Simulation summary

When D03 AlFe3 is calculated with revPBE+D3, the elastic constant C33 is 235 GPa, the elastic constant C44 is 163 GPa and the elastic constant C66 is 163 GPa. Experiment gives it a C44 of 131.7 GPa. When Sc2C3N6 (R32) is calculated with r²SCAN, the elastic constant C33 is 361.6 GPa, the elastic constant C44 is 30.52 GPa, the Poisson's ratio (Hill average) is 0.344, the longitudinal speed of sound in a polycrystal is 7.793 km/s, the transverse speed of sound in a polycrystal is 3.805 km/s and the elastic Debye temperature is 532.4 K. We ran PBEsol on tetragonal Al4Zn3Y (P4/mmm) and found that its elastic constant C33 is 134.3 GPa, its elastic constant C44 is 61.71 GPa, its Poisson's ratio (Hill average) is 0.277, its longitudinal speed of sound in a polycrystal is 5.571 km/s, its transverse speed of sound in a polycrystal is 3.094 km/s and its elastic Debye temperature is 393.9 K. When Mg2YAg3 (P4/mmm) is calculated with PBEsol, the elastic constant C33 is 104.9 GPa, the elastic constant C44 is 45.20 GPa, the Drude plasma energy (mean over directions) is 6.191 eV, the Drude plasma energy (in the basal plane) is 6.418 eV, the Drude plasma energy (along c) is 5.712 eV and the resistivity times mean free path, ρλ (mean over directions) is 10.52 10⁻¹⁶ Ω m². We ran rev-vdW-DF2 on chalcopyrite CdSnAs2 (I-42d) and found that its elastic constant C33 is 67.7 GPa, its elastic constant C44 is 30.9 GPa and its elastic constant C66 is 30.3 GPa. We ran PBEsol on WC-type NbN (P = 5 GPa) and found that its elastic constant C33 is 845.4 GPa, its elastic constant C44 is 246.2 GPa, its Poisson's ratio (Hill average) is 0.230, its longitudinal speed of sound in a polycrystal is 8.940 km/s, its transverse speed of sound in a polycrystal is 5.295 km/s and its elastic Debye temperature is 797.6 K. As measured, NbN (hexagonal epsilon-NbN, P63/mmc) at ambient pressure has a Poisson's ratio of 0.272 (ceramic, 300 K, ultrasonic interferometry), a longitudinal speed of sound of 8.77 km/s (ceramic, 300 K, ultrasonic interferometry) and a transverse speed of sound of 4.91 km/s (ceramic, 300 K, ultrasonic interferometry). As measured, NbN (phase not stated) at ambient pressure has a Debye temperature of 309 K. We ran PBEsol on hexagonal GaTi4O2S (P-6m2) and found that its elastic constant C33 is 288.3 GPa, its elastic constant C44 is 119.8 GPa, its Poisson's ratio (Hill average) is 0.290, its longitudinal speed of sound in a polycrystal is 7.255 km/s, its transverse speed of sound in a polycrystal is 3.942 km/s and its elastic Debye temperature is 570.1 K. We ran HSE06 on hexagonal Ni3N (P6_322) and found that its elastic constant C33 is 315.4 GPa, its elastic constant C44 is 88.47 GPa, its Poisson's ratio (Hill average) is 0.328, its longitudinal speed of sound in a polycrystal is 6.184 km/s, its transverse speed of sound in a polycrystal is 3.128 km/s and its elastic Debye temperature is 491.8 K.